First-principles data

MnBi$_{2}$Cs$_{4}$Cl$_{12}$ (space group R$\bar{3}$m) by r2SCAN+rVV10 => magnetic moment per atom 0.00 μB/atom
ZnPt$_{2}$HfSb$_{2}$ (space group I$\bar{4}$2d) by r²SCAN => formation energy from the elements -0.74 eV per atom
scacchite (MnCl2) (space group R-3m) by r2SCAN+rVV10 => theoretical density 3.10 g/cm³, energy relative to the most stable decomposition products -411 meV atom⁻¹, atomization energy per atom 3.70 eV per atom; vs observed: density = 2.98 g/cm³ (hexagonal, 298 K), cohesive energy = 3.5 eV per atom (heats of formation)
La(21$\bar{3}$0) (space group P6/mmm) by GGA-PBE => specific surface energy 0.80 J m-2
3C-SiC, uniaxial [110] strain of -1.6% by Tersoff (force field) => atomic volume 10.2 Å³ per atom; vs observed: unstrained SiC (F-43m): volume = 10.35 Å³/atom (diffraction)
CoIr2Pd2 (space group R-3m) by r²SCAN => largest site-resolved magnetic moment 2.24 μ_B, volume magnetization μ$_{0M}$ 0.00 T, magnitude of the spin polarisation P at the Fermi energy 0.0 %, magnetic energy difference ΔE = E$_{other}$ − E$_{FM}$ (lowest-energy other order) -33 meV per magnetic atom
LiHS (space group Fdd2) by r²SCAN => atomic volume 16.2 Å³ per atom; vs observed: LiHS (Ama2): volume = 15.90 Å³/atom (diffraction)
MgPbAgF$_{7}$ (space group Pnma) by r²SCAN => static relative permittivity 6.7
PbSr$_{3}$S$_{4}$ (space group I4/mmm) by HSE => theoretical E$_{g}$^dir 2.21 eV, theoretical band gap including spin-orbit coupling 1.35 eV
ζ′-SnAu$_{5}$, [0001] axis strained by +2.4%, remaining dimensions unchanged by rev-vdW-DF2 => N(E) within ~0.2 eV of E$_{F}$ 0.255 states/eV per atom
PdLi$_{2}$Si (space group F$\bar{4}$3m), element: Si by a learned potential, harmonic, on a structure that the potential relaxed and DFT didn't => lowest zone-center optical phonon frequency (MLIP, imaginary shown as negative) 206 1/cm, ω$_{max}$(Γ) (MLIP, no LO-TO splitting) 461 1/cm, minimum phonon frequency over cell-doubling q-points with a machine-learned interatomic potential (negative values denote imaginary frequencies) 89 1/cm, MLIP minimum phonon frequency ω$_{min}$ (negative if imaginary, otherwise 0) 0 1/cm, maximum phonon frequency (machine-learning potential) 479 1/cm, average vibrational frequency calculated with a machine-learned force field 280 1/cm
Li2Th3Sb2O4 (space group I4/mmm) by GGA-PBEsol => formation energy from the elements -2.52 eV per atom
PbGeO$_{3}$ (space group P2$_{1}$/c) by r2SCAN+rVV10 => formation energy from the elements -1.64 eV per atom
ZnS$_{2}$ (space group P$\bar{4}$2$_{1}$m) by r2SCAN+rVV10 => theoretical density 3.58 g/cm³, atomization energy per atom 3.12 eV per atom
RaCuSeF (space group P4/nmm) by r2SCAN+rVV10 => atomic volume 21.3 Å³ per atom
Pb$_{2}$SrAs$_{2}$ (space group P$\bar{3}$m1) by HSE => theoretical band gap 0.22 eV